Calculated properties

When half-Heusler NiScSb ((001)-plane biaxial strain: +2.25%) is calculated with SCAN, the computed Eg is 0.22 eV. When unstrained NiScSb (F-43m) is measured, the band gap is 0.38 eV (Arrhenius fit of resistivity).
When ferroelectric NbLiO₃ [R3c] is calculated with GGA-PBE, the computed Eg is 3.51 eV. Experiment gives it a band gap of 4.0 eV (approximate).
When cubic BAs (external pressure of 8 GPa) is calculated with PBE0, the computed Eg is 2.50 eV. Measurements on BAs (zincblende, F-43m) at ambient pressure find a band gap of 1.82 eV.
When PbSnO₃ (lead tin oxide) [R-3] is calculated with r²SCAN, the computed Eg is 3.68 eV. In the lab, PbSnO3 (Fd-3m) shows a band gap of 2.8 eV (powder, UV-vis diffuse reflectance).
When AlBi₂Te₂Br₅ [P-1] is calculated with HSE, the computed Eg is 1.47 eV.
We ran r2SCAN+rVV10 on CaMgSi (calcium magnesium silicide) [Pnma] and found that its computed Eg is 0.13 eV. In the lab, it shows a band gap of 0.26 eV (photoemission).
We ran an optimally tuned hybrid with spin-orbit coupling on Be₄Sr₃N₄Te [I4/mcm] and found that its computed Eg is 2.53 eV.
We ran LDA (VWN) on TiVGe₂ (titanium vanadium germanide) [Pmmm] (external pressure of 3 GPa) and found that its computed Eg is 0.00 eV.
We ran HSE on LaTaO₄ (lanthanum tantalum oxide) [P2₁/m] and found that its computed Eg is 3.89 eV.
When V₃RuOs₂Be₂ intermetallic [C2] is calculated with r²SCAN, the computed Eg is 0.00 eV.
We ran HSE on Hg₅SSe₂Te₂ [R3m] and found that its computed Eg is 0.00 eV.
When Sr₃PtZn₂Ge₃ (strontium platinum zinc germanide) [P-6m2] is calculated with r2SCAN+rVV10, the computed Eg is 0.00 eV.
When NaIr₂As₂ (sodium iridium arsenide) [I4/mmm] is calculated with r²SCAN, the computed Eg is 0.00 eV.
We ran LDA on MgCu₂Ge (magnesium copper germanide) [Fm-3m] (fixed LiCu₂Ge cell) and found that its computed Eg is 0.00 eV.
When LuCuZnS₃ (lutetium copper zinc sulfide) [R3m] is calculated with HSE, the computed Eg is 2.08 eV.
We ran r²SCAN on MgZnO2 [P3m1] (-1% biaxial strain in the (0001) plane) and found that its computed Eg is 2.30 eV. In the lab, Mg0.5Zn0.5O (alloy) shows a band gap of 4.5 eV (film, metastable solid solution).
When HgF2 [P63mc] is calculated with HSE, the computed Eg is 2.57 eV.
When B1 AlN ((111)-plane biaxial strain: +1.6%) is calculated with GW (G₀W₀@PBE), the computed Eg is 5.60 eV. When unstrained AlN (phase not stated) is measured, the band gap is 6.2 eV (298 K, second group's measurement, ±0.1 eV, optical absorption).
When GaBAs₂ [P-4m2] is calculated with HSE06@PBE, the computed Eg is 0.98 eV.
When CsClO₃ [R3m] is calculated with HSE, the computed Eg is 6.99 eV.
We ran GW (G₀W₀@r2SCAN) on MoO3 [Cc] (start: r²SCAN) and found that its computed Eg is 3.83 eV. In the lab, MoO3 (orthorhombic layered, Pnma) shows a band gap of 3.0 eV.
We ran PBE0 on marcasite-type FeSe2 [Pnnm] (remark: doubtful: the step to a band edge, which was taken from another method's bands, may not hold here) and found that its computed Eg is 2.20 eV. In the lab, FeSe2 (Pnnm) shows a band gap of 0.9 eV.
We ran DD-r2SCANH with spin-orbit coupling on AgC₂O₂ [C2/m] and found that its computed Eg is 2.85 eV.
We ran HSE on In2Ga2SSe3 [P3m1] (-3% biaxial strain in the (0001) plane, other dimensions held) and found that its computed Eg is 1.84 eV.
We ran GGA-PBE on TaReTe [P4/nmm] (no spin) and found that its computed Eg is 0.00 eV.
We ran PW91 on rock-salt MgSe (external pressure of 1.5 GPa) and found that its computed Eg is 1.82 eV. Experiment gives MgSe (zincblende, F-43m) at ambient pressure a band gap of 4.0 eV.
When NaSbO₂ [C2/c] is calculated with HSE, the computed Eg is 2.64 eV.
When Sb₂OSeS [C2/m] is calculated with r2SCAN+D4, the computed Eg is 1.29 eV.
We ran r²SCAN on Sc₅Pt₂Bi intermetallic [I4/mcm] and found that its computed Eg is 0.00 eV.
When TlHgO2Cl [C2/m] is calculated with HSE, the computed Eg is 1.51 eV.
We ran GW (G₀W₀@r2SCAN) on LiIn₂P₂ (lithium indium phosphide) [R-3m] (start: r²SCAN) and found that its computed Eg is 1.29 eV.
We ran an optimally tuned hybrid with spin-orbit coupling on K₂HfI₆ (potassium hafnium iodide) [Fm-3m] and found that its computed Eg is 3.86 eV.